First-principles data

Pb3CdZr5 (P6_3/mcm) by r2SCAN -> E_above_hull 0.0 meV/atom, cohesive energy 4.57 eV/atom, Fermi-level density of states 0.67 per eV per atom, γ_band 14.22 mJ/(mol K²), density ρ 9.66 g/cm^3, spin-orbit-corrected formation energy per atom -0.365 eV/atom
BaFe2PAs (I4mm), -1.5% uniaxial strain along [100] by PBEsol+DMFT -> Sommerfeld coefficient γ 9.660 mJ/(mol K²)
YMgRu (P-62m) by r2SCAN -> E_above_hull 55 meV/atom, cohesive energy 4.24 eV/atom, Fermi-level density of states 0.59 per eV per atom, γ_band 4.17 mJ/(mol K²), density ρ 5.85 g/cm^3
Pd2SrP2 (I4/mmm) by r2SCAN -> superconducting energy gap 0.18 meV, relative spread of the superconducting gap 96 %, London penetration length 49 nm, SC coherence length (ξ) 530 nm, electronic heat capacity coefficient renormalised by electron-phonon coupling 6.4 mJ/(K² mol of formula units), N_↑(E_F) + N_↓(E_F) 0.36 per eV per atom [experiment: Sommerfeld coefficient 6.15 mJ/(mol K²) (by low-temperature heat capacity, on a single crystal)]
RuO2 (P42/mnm) by PBEsol+DMFT -> Sommerfeld coefficient γ 14.049 mJ/(mol K²) [experiment: Sommerfeld coefficient 5.13 mJ/(mol K²) (from 1.1 to 10 K, from the heat capacity, on a single crystal)]
IrRh3Ni4 (C2/m) by r2SCAN -> E_above_hull 62 meV/atom, cohesive energy 5.21 eV/atom, Fermi-level density of states 1.13 per eV per atom, γ_band 21.36 mJ/(mol K²), density ρ 12.21 g/cm^3, spin-orbit-corrected formation energy per atom 0.047 eV/atom
CrRbTeO6 (P312), P = 10 GPa by PBEsol+DMFT -> Sommerfeld coefficient γ 43.893 mJ/(mol K²)
CuNiYSi2 (I-4m2) by r2SCAN -> E_above_hull 6 meV/atom, cohesive energy 5.15 eV/atom, Fermi-level density of states 0.36 per eV per atom, γ_band 4.25 mJ/(mol K²), density ρ 5.86 g/cm^3
Y3La4CaSe8 (R-3m) by r²SCAN+rVV10 -> E_above_hull 14 meV/atom, cohesive energy 5.55 eV/atom, Fermi-level density of states 0.55 per eV per atom, γ_band 20.8 mJ/(mol K²), density ρ 5.97 g/cm^3
NiCo(001) slab (C2/m), 11.3 Å slab by PBEsol+DMFT -> Sommerfeld coefficient γ 51.04 mJ/(mol K²)
B2 CeTe by r²SCAN+rVV10 -> E_above_hull 94 meV/atom, cohesive energy 5.02 eV/atom, Fermi-level density of states 0.70 per eV per atom, γ_band 3.30 mJ/(mol K²), density ρ 7.53 g/cm^3, spin-orbit-corrected formation energy per atom -1.578 eV/atom [experiment: CeTe (Fm-3m): formation enthalpy -336 kJ/mol (calorimetry)]
SrIrAl5 (P4/mmm) by r2SCAN -> E_above_hull 141 meV/atom, cohesive energy 4.27 eV/atom, Fermi-level density of states 0.28 per eV per atom, γ_band 4.55 mJ/(mol K²), density ρ 5.09 g/cm^3, spin-orbit-corrected formation energy per atom -0.424 eV/atom
Pt9RuMn2 (P4/mmm) by r2SCAN -> E_above_hull 24 meV/atom, cohesive energy 5.66 eV/atom, Fermi-level density of states 0.67 per eV per atom, γ_band 19.0 mJ/(mol K²), density ρ 18.05 g/cm^3, spin-orbit-corrected formation energy per atom -0.315 eV/atom
Ni6MgP4 (P-6m2) by PBEsol+DMFT -> Sommerfeld coefficient γ 13.86 mJ/(mol K²)
α-cristobalite SiO2 (P4_12_12) by PBEsol -> S(298.15 K) 47.61 J/(mol K) [experiment: standard entropy 43.4 J/(mol K) (α-cristobalite, 298 K)]
HfNiAl (P-62m) by r²SCAN+DMFT at 600 K with a fixed double counting -> magnetic-ion contribution to the states at the poorer edge of the DMFT gap (0 if there is no gap or a wide band sets it) 0.00 %, electronic heat capacity coefficient by DMFT 2.58 mJ/(mol K²)
MnMo (R-3m) by r2SCAN -> E_above_hull 114 meV/atom, cohesive energy 4.32 eV/atom, Fermi-level density of states 0.78 per eV per atom, γ_band 3.66 mJ/(mol K²), density ρ 8.92 g/cm^3
Cu3Sc (R-3m) by r2SCAN -> E_above_hull 32 meV/atom, cohesive energy 4.12 eV/atom, Fermi-level density of states 0.67 per eV per atom, γ_band 6.32 mJ/(mol K²), density ρ 6.91 g/cm^3
Zn4TiY (F-43m) by r2SCAN -> E_above_hull 69 meV/atom, cohesive energy 2.75 eV/atom, Fermi-level density of states 0.51 per eV per atom, γ_band 7.20 mJ/(mol K²), density ρ 6.50 g/cm^3
GaSr3Na3P4 (P6_3mc) by r²SCAN+rVV10 -> C_V,m at 50 K 81 J/(mol K), C_V,m at 100 K 175 J/(mol K), C_V,m at 200 K 241 J/(mol K), C_V,m at 298 K 258 J/(mol K), C_V,m at 600 K 271 J/(mol K), C_V,m at 1000 K 273 J/(mol K)
ErSiO (R-3m) by r²SCAN, quasi-harmonic to first order, at constant pressure, with the electrons' part, if any -> r2SCAN isobaric heat capacity at 300 K 63.3 J/(mol K)
In4IrLa (Pmma) by r2SCAN -> E_above_hull 30 meV/atom, cohesive energy 3.99 eV/atom, Fermi-level density of states 0.26 per eV per atom, γ_band 3.72 mJ/(mol K²), density ρ 9.27 g/cm^3, spin-orbit-corrected formation energy per atom -0.541 eV/atom
TiPtAu, (001) film, about 8 Å thick (on the ordered crystal's own axes) by PBEsol+DMFT -> Sommerfeld coefficient γ 8.316 mJ/(mol K²)
OsEu3O7 (Cmcm) by r2SCAN -> E_above_hull 0.0 meV/atom, cohesive energy 5.74 eV/atom, Fermi-level density of states 0.67 per eV per atom, γ_band 17.4 mJ/(mol K²), density ρ 8.51 g/cm^3, spin-orbit-corrected formation energy per atom -2.616 eV/atom
LaNiSi2 (R-3m), on the lattice of SrNiSi2 by PBEsol+DMFT -> Sommerfeld coefficient γ 3.788 mJ/(mol K²)
Dy3NiGaSe7 (P63) by r2SCAN -> vibrational contribution to the entropy at 50 K 65 J/(mol K), vibrational contribution to the entropy at 100 K 182 J/(mol K), vibrational contribution to the entropy at 200 K 355 J/(mol K), vibrational contribution to the entropy at 298 K 468 J/(mol K), vibrational contribution to the entropy at 600 K 673 J/(mol K), vibrational contribution to the entropy at 1000 K 824 J/(mol K)
GaZn2NiSc4 (R-3m) by r2SCAN -> E_above_hull 20 meV/atom, cohesive energy 3.81 eV/atom, Fermi-level density of states 0.58 per eV per atom, γ_band 10.96 mJ/(mol K²), density ρ 5.14 g/cm^3
Al3AuPt4La2 (P-4m2) by r2SCAN -> E_above_hull 66 meV/atom, cohesive energy 5.56 eV/atom, Fermi-level density of states 0.41 per eV per atom, γ_band 9.7 mJ/(mol K²), density ρ 11.25 g/cm^3, spin-orbit-corrected formation energy per atom -1.069 eV/atom
CdAg2Mg (Fm-3m) by r2SCAN -> E_above_hull 0.0 meV/atom, cohesive energy 2.28 eV/atom, Fermi-level density of states 0.26 per eV per atom, γ_band 2.44 mJ/(mol K²), density ρ 8.00 g/cm^3
OsTeSe (P2_13), element: Te by r²SCAN+rVV10, harmonic, at constant volume -> r²SCAN-calculated harmonic lattice heat capacity C_v at 298 K 69.9 J/(mol K)
Ti4Ge3O (Cmmm) by PBEsol+DMFT -> Sommerfeld coefficient γ 18.136 mJ/(mol K²)
PdRh5Sc6 (Immm) by r2SCAN -> E_above_hull 10 meV/atom, cohesive energy 5.66 eV/atom, Fermi-level density of states 0.48 per eV per atom, γ_band 13.6 mJ/(mol K²), density ρ 7.36 g/cm^3